monoclinic Hg₂LuNaO₄ (P2/m)
functional: r²SCAN
calculated energy band gap: 2.32 eV

cubic Ca₃Sr (Pm3̄m)
functional: GGA-PBEsol
DOS near EF (about ±0.4 eV): 1.236 states/eV per atom
VRH shear modulus G: 7.42 GPa
E_VRH: 19.28 GPa
highest Gamma-point phonon wavenumber of the calculated cell: 154.3 1/cm
ΔH_mix from the Fm3̄m end members Ca and Sr: 12.90 meV per atom
VRH Poisson's ratio: 0.299

monoclinic Fe₂VO₄ (vanadium ferrite) (Cm)
functional: r2SCAN+U
ρ: 4.98 g/cm3
E_hull (compound itself excluded from the hull): 49 meV per atom

Ce2Ti3O9 (P4/mmm)
functional: r2SCAN+U
remark: the magnetic order is undecided
net magnetization: 0.14 μ_B/atom

cubic Zr (zirconium) (Fm3̄m)
functional: optB88-vdW
atomic volume: 22.9 A^3/atom
measured: Zr (Im-3m): volume = 23.72 Å³/atom (diffraction)

trigonal HfRbCsCl₆ (P3m1)
functional: r²SCAN
calculated energy band gap: 4.60 eV

monoclinic AuAsP₂Se₇ (C2), free-standing 2D crystal, number of layers: 1
functional: DFT-LDA
calculated energy band gap: 0.52 eV

diamond (carbon), (001) biaxial strain, ε = +1%
functional: GGA-PBEsol
hole effective mass (harmonic mean over directions): 0.334 m₀
E(ε) − E(0): 3.901 meV per atom
⟨σ∥⟩ (tension positive): 11.30 GPa
measured: unstrained C (diamond, Fd-3m): hole mass = 1.1 m_e (300 K)